According to DFT (r2SCAN), CuIrMg₄ (I422, no. 97) has a ⟨q_Bader⟩(Mg) of 1.43 e, a ⟨q_Bader⟩(Ir) of -4.11 e and a ⟨q_Bader⟩(Cu) of -1.60 e. At the hybrid DFT (HSE06) level, CrBiCl₆ (C2, no. 5) (spiral magnetic structure, 120° turn angle) shows a magnetic moment of 0.0 μB per atom. At the PET-OMat-S (machine-learned potential) level, TiNbN (P4/nmm) shows a polycrystalline shear modulus in the Voigt-Reuss-Hill approximation of 100.1 GPa, a Hill Young's modulus E_H of 259.9 GPa, an elastic constant C11 of 361.4 GPa, an elastic constant C12 of 126.6 GPa, an elastic constant C13 of 151.0 GPa and an elastic constant C33 of 347.1 GPa. At the r2SCAN+D3(BJ) level, Ba2TaO4 (I4/mmm) (at 6 GPa) shows an electronic density of states near the Fermi level (within about 0.2 eV) of 0.280 states/eV per atom. According to DFT (r2SCAN), Ta6Fe7 (R-3m) has a modulus of rigidity (G) of 103 GPa, a tensile modulus of 261 GPa, a Poisson's ratio σ of 0.27, a theoretical density of 13.2 g/cm^3, a bulk modulus under hydrostatic loading of 192 GPa and a universal anisotropic index of 0.16. Experiment gives it a Young's modulus of 269 GPa (nanoindentation). At the r2SCAN+rVV10 level, PdYP (P6₃/mmc, no. 194) (+3% biaxial strain parallel to (0001)) shows a volume of 19 Å³/atom. According to r2SCAN+U, MnZrO3 (R3c) has an electron density-of-states effective mass of 10 m₀, an effective density of states in the conduction band at 300 K of 7.9e+20 cm⁻³, an energy distance to the next-lowest conduction band with the same spin orientation of 0.02 eV, a m_h* of 6.9 m₀, a m_dh* of 17 m₀ and a valence-band effective DOS at 300 K of 1.8e+21 cm⁻³. At the r2SCAN+U level, Cr₂Ca₃O₇ (Cmc2₁, no. 36) shows a m*_h,b of 2.7 m₀ and an effective mass of holes in the c direction of 2.7 m₀. According to DFT (r2SCAN), MgNa₂S₂ (Ibam, no. 72) has an average atomic basin volume of sodium from Bader analysis of 10.3 Å^3, an average atomic basin volume of magnesium from Bader analysis of 6.1 Å^3 and an average atomic basin volume of sulfur from Bader analysis of 42.6 Å^3. According to WC, CuAg₂SbS₄ (I-42m, no. 121) has a frequency of the lowest Γ-point optical mode (negative values denote imaginary frequencies) of 37.72 1/cm. At the hybrid DFT (HSE06) level, the complex formed by a Sr substitutional on Hf and an Y substitutional on Hf in ZrHfO₄ (Pc, no. 7) (chemically ordered alloy) (remark: the host may rearrange around Sr_Hf–Y_Hf(+2); shallow levels aren't counted) shows a highest stable charge state of 2 e. According to hybrid DFT (HSE06), EuNH₁₁B₂ (Pnma, no. 62) has a calculated smallest direct gap of 3.71 eV.